MoLa$_2$O$_6$ (I4$_1$/acd, tetragonal) by r2SCAN meta-GGA => first moment of the normalized lanthanum partial phonon density of states 140 cm^-1, first moment of the normalized molybdenum partial phonon density of states 277 cm^-1, first moment of the normalized oxygen partial phonon density of states 406 cm^-1
NiPt$_2$Fe (P4/mmm, tetragonal) by N12 => formation energy from the elements -0.15 eV per atom
Al$_2$CuRu (R3m, rhombohedral) by PET-OMat-S (machine-learned potential) => lowest q = 0 optical phonon frequency ν$_{opt}$ (minus sign if imaginary) 101.9 cm^-1
Sr$_2$SiSe$_4$ (P2$_1$/m, monoclinic) by r2SCAN+rVV10 => n-type DOS effective mass 1.5 m_e, effective density of states in the conduction band at 300 K 4.7e+19 per cm³, energy separation to the next conduction band 0.04 eV, m$_h$* 0.77 m_e, valence band DOS mass 1.1 m_e, effective density of states in the valence band at 300 K 3.1e+19 per cm³
(101)-oriented MnSrSb$_2$ surface (P4/nmm, tetragonal) by r2SCAN meta-GGA => γ$_{surf}$ 0.61 J m⁻²
ZnGaON (Pca21), Li on Zn's site, in equilibrium with the phases into which the crystal would decompose by r2SCAN with HSE06 band edges (remark: further charges may be stable) => formation energy with the Fermi level at midgap 1.84 eV
Al$_2$NiFe (P4/mmm, tetragonal), on the lattice of FePdAl2 by HSE06 hybrid DFT => near-Fermi-level density of states (DOS, window half-width ≈ 0.2 eV) 0.248 states/eV per atom, mean Fermi velocity ⟨v$_F$⟩ 6.216 10⁵ m/s
Hg$_2$As$_3$Cl (C2/c, monoclinic) by r2SCAN+rVV10 => average Bader charge of Hg 0.29 e, average Bader charge of As 0.03 e, average Bader charge of Cl -0.68 e
PdNi$_3$Cr$_3$ (C2/m, monoclinic) by r2SCAN meta-GGA => density 8.44 g/cc, energy above the lowest-energy combination of other phases 38 meV/atom, cohesive energy E$_c$ 4.08 eV per atom, N(E$_F$) 0.80 per eV per atom
cubic Laves phase Al$_2$Gd by BLYP => net spin moment 2.43 Bohr magnetons per atom [expt.: saturation moment per atom = 2.37 μB (printed per Gd atom)]
ilmenite-type VCuO$_3$ (R-3, rhombohedral) by r2SCAN meta-GGA => effective mass of electrons 2.60 m_e
CoNiMg$_6$O$_8$ (P4/mmm, tetragonal) by r2SCAN+U => elastic stiffness C11 322 GPa, elastic stiffness C12 103 GPa, elastic stiffness C13 103 GPa, elastic stiffness C33 320 GPa, elastic stiffness C44 137 GPa, elastic stiffness C66 138 GPa
indium bismuthide (Immm, orthorhombic) by r2SCAN+rVV10 (remark: metallic, and in good metals electrons carry most of the heat) => B/G ratio 2.26, longitudinal speed of sound 2.98 km/s, sound velocity v$_T$ (shear mode) 1.57 km/s, average sound velocity 1.76 km/s, Debye temperature θ$_D$ 170 K, κ$_{min}$ 0.36 W/m-K [expt.: InBi (P4/nmm): Debye temperature = 120 K (single crystal, calorimetric, adiabatic heat-pulse calorimetry)]
Sc3Ti5N5 (C2/m) by r2SCAN meta-GGA => B$_0$ 181 GPa
CsRh5IrAl4Te2 (Pmmm) by r2SCAN meta-GGA => B$_0$ 73 GPa
rhombohedral cesium lead trifluoride by r2SCAN meta-GGA => static dielectric constant κ 13.6
chalcopyrite lithium indium telluride by r2SCAN meta-GGA => density 4.69 g/cc, energy above the lowest-energy combination of other phases -39 meV/atom, cohesive energy E$_c$ 2.91 eV per atom [expt.: density = 4.87 g/cm³ (tetragonal)]
RuPdAcO$_6$ (P-31c, trigonal) by r2SCAN meta-GGA => mean Bader atomic volume of palladium 11.0 Å3, mean Bader atomic volume of actinium 22.6 Å3, mean Bader atomic volume of ruthenium 9.9 Å3, mean Bader atomic volume of oxygen 13.8 Å3
RhIr2Zn (C2/m) by r2SCAN meta-GGA => L* value 87, colour parameter a* 2, yellowness (b*) 4, CIELAB chroma 4
Zr$_2$Rb$_5$F$_{13}$ (C2/m, monoclinic) by r2SCAN meta-GGA => formation energy relative to the convex hull 0.0 meV/atom, cohesive energy E$_c$ 4.93 eV per atom, density 3.75 g/cc
Rh2Al5 (P63/mmc), neutral Rh vacancy, site 2c at 1/3 2/3 0.25, Rh-rich by r2SCAN meta-GGA => defect formation energy without geometry optimisation 3.58 eV, net magnetic moment change Δμ 0.0 μ_B
PdAu2Ge4 (P2/m) by r2SCAN meta-GGA => V$_{zz}$ at the Pd nucleus 2.60 ×10²¹ V/m², size of the Pd NMR quadrupolar coupling C$_Q$ 41.5 MHz, max. NQR freq. (Pd) 12.4 MHz
AlGa$_5$P$_2$As$_4$ (Pmm2, orthorhombic), +3.6% shear strain between [010] and [001] by optB88-vdW => hole effective mass (harmonic mean over directions) 0.147 m_e
Lu2InSn3O6 (C2/m), -3% biaxial strain in the (010) plane by HSE06 hybrid DFT (remark: doubtful) => E(ε) − E(0) 21.96 meV/atom